Q: What does HSE06 with spin–orbit coupling give for electrons in Ba3CaTa2O9 (P-3m1)?
A: The (PF/τ)_max (300 K, abs(S) ≥ 100 μV/K) is 11 ×10¹⁰ W/(m K² s).

Q: What does r2SCAN give for tetragonal neodymium(III) arsenate (I4<sub>1</sub>/a, No. 88)?
A: The rms atomic displacement of neodymium per Cartesian direction at 298 K is 0.065 angstrom, the rms atomic displacement of arsenic per Cartesian direction at 298 K is 0.060 angstrom and the rms atomic displacement of oxygen per Cartesian direction at 298 K is 0.083 angstrom.

Q: What does r2SCAN give for cubic Mg<sub>6</sub>Pd<sub>16</sub>Si<sub>7</sub> (Fm-3m, No. 225)?
A: The ε<sub>1</sub> at 633 nm is -9.6 and the imaginary part of the relative permittivity at 633 nm is 15.

Q: What does r2SCAN+rVV10 with HSE06 band edges give for a trigonal selenium(10-10)/rhombohedral Ba<sub>3</sub>Nb<sub>2</sub>O<sub>8</sub>(0001) junction?
A: The valence-band edge of Se above that of Ba<sub>3</sub>Nb<sub>2</sub>O<sub>8</sub> is 1.02 eV and the conduction-band edge of Se above that of Ba<sub>3</sub>Nb<sub>2</sub>O<sub>8</sub> is -3.59 eV.

Task: estimate the r2SCAN+rVV10 with HSE06 band edges result for a F atom occupying a S lattice site in orthorhombic CsSmSiS<sub>4</sub> (P2<sub>1</sub>2<sub>1</sub>2<sub>1</sub>, No. 19) (Wyckoff position 4a at (0.05, 0.51, 0.09), chemical potentials most favourable to the defect).
Answer: ΔH<sub>f</sub> (E<sub>F</sub> = E<sub>VBM</sub> + E<sub>g</sub>/2) 0.84 eV

In the lab, BaZrO3 (Pm-3m) shows a Debye temperature of 544 K (from elastic constants, ultrasonic pulse echo).
Task: estimate the r2SCAN result for orthorhombic BZO (Imma, No. 74).
Answer: B/G 1.63, longitudinal elastic wave velocity (v<sub>l</sub>) 6.76 km/s, shear-wave speed c<sub>s</sub> 3.93 km/s, average elastic wave velocity v<sub>m</sub> 4.36 km/s, Debye temperature 528 K and lower limit of lattice thermal conductivity 1.3 W/(m·K)

Q: What does r2SCAN give for MgZnGa (P-6m2)?
A: The L* is 92, the redness (a*) is -5, the CIELAB b* (+ yellow, − blue) is 10 and the C* is 11.

Q: What does r2SCAN on a learned potential's paths give for La vacancy diffusion in orthorhombic lanthanum indium oxide (Pnma, No. 62) (ion charge: 3, path: the easiest)?
A: The activation energy for migration is 3.02 eV.

Task: estimate the r2SCAN+rVV10 result for rhombohedral antimony telluride (0001) grown on cubic cesium hydride (100).
Answer: interface separation energy 0.23 J m-2, shortest distance across the interface 3.79 angstrom and interface dipole potential step ΔV 1.36 eV

Task: estimate the r2SCAN and r2SCAN+rVV10 result for TiO(IO3)2 (Cmc21).
Answer: max. EO coefficient r<sub>ij</sub> 25.2 pm/V, largest EO figure of merit n³r 305 pm/V and maximum electro-optic figure of merit n³r/ε (ε along the field) 13.5 pm/V

Q: What does r2SCAN and r2SCAN+rVV10 give for trigonal CaMg<sub>5</sub>Bi<sub>4</sub> (P-3m1, No. 164)?
A: The ε<sub>∞</sub> is 12.5, the ionic dielectric constant is 10.2, the refractive index n is 3.54, the birefringence Δn is 0.157, the sub-gap reflectivity R is 0.313 and the high-frequency polarizability α<sub>∞</sub> is 54.3 Å³ per formula unit.

Task: estimate the r2SCAN+U result for the Mg–Ni exchange defect in rhombohedral MgNi<sub>4</sub>O<sub>8</sub> (R-3m, No. 166) (charge: 0).
Answer: formation energy of a close antisite pair -0.04 eV

Task: estimate the r2SCAN result for orthorhombic LaNiZn (Pnma, No. 62).
Answer: formation energy per atom -0.35 eV atom⁻¹

Q: What does r2SCAN+U give for orthorhombic La<sub>2</sub>CoO<sub>4</sub>?
A: The rigidity modulus is 62.4 GPa, the Young's modulus is 162 GPa, the Poisson ratio is 0.30, the density is 6.83 g/cm3, the bulk modulus (K) is 133 GPa and the universal elastic anisotropy (A<sub>U</sub>) is 0.22.

Task: estimate the r2SCAN result for Zr3RhGa5 (P-62m).
Answer: maximum ρλ over the transport axes 32.6 ×10⁻¹⁶ Ω m²

Q: What does r2SCAN give for tetragonal FeBe<sub>12</sub> (I4/mmm, No. 139)?
A: The d(log moment)/d(log volume) is 1.84 and the bulk modulus (K) is 119 GPa.